{"formula": "TaPt3", "sg": "Pm-3m", "case": "+1% biaxial strain in the (110) plane", "experimental value": "unstrained TaPt3 (Pmmn): volume = 15.39 Å³/atom (diffraction)", "xc": "EAM (force field)", "volume [Å³ per atom]": 16.0}
{"formula": "Ag4Cu", "sg": "Fmmm", "xc": "DFT-HSE06", "volume [Å³ per atom]": 16.6}
{"formula": "TiNbGe2Si2", "sg": "F222", "xc": "PET-OMat-S (machine-learned potential)", "volume [Å³ per atom]": 15.4}
{"formula": "SnSbTe", "sg": "P-3m1", "xc": "r2SCAN+rVV10", "volume [Å³ per atom]": 30.6}
{"formula": "Zr6FeCo", "sg": "Amm2", "xc": "DFT-r2SCAN", "volume [Å³ per atom]": 20.0}
{"formula": "Sr2V2O7", "sg": "P-1", "experimental value": "Sr2V2O7 (P41): volume = 14.50 Å³/atom (diffraction)", "xc": "DFT-r2SCAN", "volume [Å³ per atom]": 14.3}
{"formula": "Fr4NaCl5", "sg": "R-3m", "xc": "r2SCAN+rVV10", "volume [Å³ per atom]": 38.6}
{"formula": "NbBSe", "sg": "R-3m", "xc": "DFT (LDA)", "volume [Å³ per atom]": 14.5}